Formula & Symmetry & Theory & Remark & Volume [Å³ per atom] & experimental value \\
\hline
orthorhombic Cu$_2$HgSiS$_4$ & Pmn2$_1$ & r2SCAN meta-GGA & - & 19 & - \\
ZrTiPbO2 & Cmcm & BEEF-vdW & doubtful & 16 & - \\
orthorhombic Ga$_2$BP$_3$ & Imm2 & HSE06 hybrid DFT & - & 17 & - \\
trigonal In$_2$Al$_2$AsP$_3$ & P3m1 & r2SCAN meta-GGA & - & 24 & - \\
rhombohedral Rh$_4$Co & R$\bar{3}$m & MACE-MPA-0 (machine-learned potential) & - & 14 & - \\
tetragonal Al$_2$PtPd & P4/mmm & MS1 & - & 14 & - \\
L12 Pd$_3$Sn & - & r2SCAN meta-GGA & - & 16 & volume = 15.71 Å³/atom (diffraction) \\
orthorhombic Sr$_2$LaAlO$_5$ & Pbcm & HSE06 hybrid DFT & - & 14 & - \\